DFT results

tetragonal Ta4Fe2NiPdSn4 [I-4] was studied in r2SCAN+rVV10, where its volume equals 18 Å³/atom. Within HSE06+D3, rhombohedral S [R-3] is found to have a volume of 26 Å³/atom. In the lab, it shows a volume of 23.56 Å³/atom (183 K, diffraction). Within DFT (r2SCAN), monoclinic LaScMn2Si2C [Cm] is found to have a volume of 17 Å³/atom. trigonal CsKSnF6 [P312] was studied in DFT (r2SCAN), where its volume equals 23 Å³/atom. Within DFT (r2SCAN), monoclinic Sr3TiNb4O15 [Pc] is found to have a volume of 13 Å³/atom. tetragonal ruthenium monoboride [I41md] was studied in DFT (PBEsol), where its volume equals 10 Å³/atom. Within DFT (LDA), monoclinic Y2SnTe4 [C2/m] is found to have a volume of 33 Å³/atom. Within DFT (r2SCAN), PdHfO4 [P2/m] is found to have a volume of 12 Å³/atom. Rb2CuTaS4 [Fddd] was studied in r2SCAN+rVV10, where its volume equals 27 Å³/atom. In experiments on it, the volume is 28.19 Å³/atom (diffraction). hexagonal GOS was studied in DFT (r2SCAN), where its volume equals 17 Å³/atom. In experiments on Gd2O2S (P-3m1), the volume is 17.15 Å³/atom (293 K, diffraction). orthorhombic TlFeUSe3 [Cmcm] was studied in r2SCAN+rVV10, where its volume equals 26 Å³/atom. rhombohedral MgCaO2 [R-3m] was studied in rigid-ion Morse (force field), where its volume equals 12 Å³/atom. triclinic Na2PdSnF8 [P-1] was studied in DFT (r2SCAN), where its volume equals 14 Å³/atom. Within DFT (r2SCAN), a substitutionally disordered alloy of Zn0.933Pd0.067S [F-43m] is found to have a volume of 20 Å³/atom. PICl6 [P-421m] was studied in rev-vdW-DF2, where its volume equals 30 Å³/atom. cubic Ho4Rh7Ge6 [Im-3m] was studied in DFT (r2SCAN), where its volume equals 17 Å³/atom. Within hybrid DFT (HSE06), rhombohedral Ti2SnN [R3m] is found to have a volume of 14 Å³/atom. triclinic niobium pentaiodide [P-1] was studied in LAK, where its volume equals 42 Å³/atom. Experiment gives it a volume of 37.95 Å³/atom (diffraction). cubic Zr3GeO8 [P-43m] was studied in DFT (LDA), where its volume equals 10 Å³/atom. In the lab, Zr3GeO8 (I-42m) shows a volume of 10.91 Å³/atom (diffraction). Cu2SnBr6 [R-3] (at 8 GPa) was studied in r2SCAN+D3(BJ)-ATM, where its volume equals 21 Å³/atom. orthorhombic MgHgCd2Se4 [P2221] (superlattice period 2 + 2) was studied in DFT (r2SCAN), where its volume equals 28 Å³/atom. Within DFT (r2SCAN), tetragonal KAgC2 [P4/mmm] is found to have a volume of 24 Å³/atom. hexagonal EuCuP [P63/mmc] was studied in DFT (r2SCAN), where its volume equals 19 Å³/atom. orthorhombic Nb2Pt3 [Immm] was studied in DFT (r2SCAN), where its volume equals 16 Å³/atom. tetragonal ZrTiTa2Si2 [P4mm] was studied in hybrid DFT (HSE06), where its volume equals 17 Å³/atom. monoclinic La2Ru2Al [C2/c] was studied in DFT (PBEsol), where its volume equals 21 Å³/atom. Within r2SCANh, hexagonal Mg2Pt3O8 [P63mc] is found to have a volume of 11 Å³/atom. Within hybrid DFT (HSE06), orthorhombic RbCu2VS4 [Ama2] is found to have a volume of 24 Å³/atom. In the lab, RbCu2VS4 (Ama2) shows a volume of 22.71 Å³/atom (293 K, diffraction). Within vdW-DF2, tetragonal Ti2NbTe2 [I4/mmm] is found to have a volume of 25 Å³/atom. Pd5CuAu6 [Immm] was studied in DFT (r2SCAN), where its volume equals 16 Å³/atom. tetragonal MnFe3Te4 [P-42m] was studied in SevenNet-0 (machine-learned potential), where its volume equals 27 Å³/atom. rhombohedral K2TlAsCl6 [R3] was studied in r2SCAN+D4, where its volume equals 31 Å³/atom.